Simulation summary

formula & space group & system & lab value & theory & calculated bandgap energy [eV] \\
\hline
AgF$_2$H & P6$_3$/mmc, no. 194 & applied [1-100]–[0001] shear of +4.5% & - & DFT (LDA) & 1.28 \\
EuFeTeO$_6$ & P-31c, no. 163 & - & - & DFT-HSE06 & 2.46 \\
ordered Mg$_{0.25}$Hg$_{0.75}$S & P-43m, no. 215 & - & - & DFT-HSE06 & 1.37 \\
CdRhF$_6$ & R-3, no. 148 & - & - & DFT-HSE06 & 2.19 \\
BaZn$_2$(AsO$_4$)$_2$ & P2$_1$/c, no. 14 & - & - & DFT-HSE06 & 5.20 \\
BaMn$_2$Fe$_4$O$_{11}$ & Cc, no. 9 & - & - & r2SCAN+U & 1.44 \\
1T-hafnium diselenide & - & (0001)-plane biaxial strain: -3.6% & unstrained HfSe2 (1T octahedral layered, P-3m1): band gap 1.13 eV & r2SCAN+D3(BJ) & 0.22 \\
FePdBr$_5$ & C2/c, no. 15 & - & - & r2SCAN+U+rVV10 & 0.72 \\
magnesium thiogallate (MgGa$_2$S$_4$) & R-3m, no. 166 & - & - & HSE06+D3 & 2.41 \\
ordered Ta$_3$Al$_{0.5}$Ga$_{0.5}$ & Amm2, no. 38 & - & - & DFT-PBEsol & 0.00 \\
Y$_2$C$_2$Te & C2/c, no. 15 & - & - & DFT-r2SCAN & 0.00 \\
WFe$_{14}$Al & P4/mmm, no. 123 & - & - & DFT-r2SCAN & 0.00 \\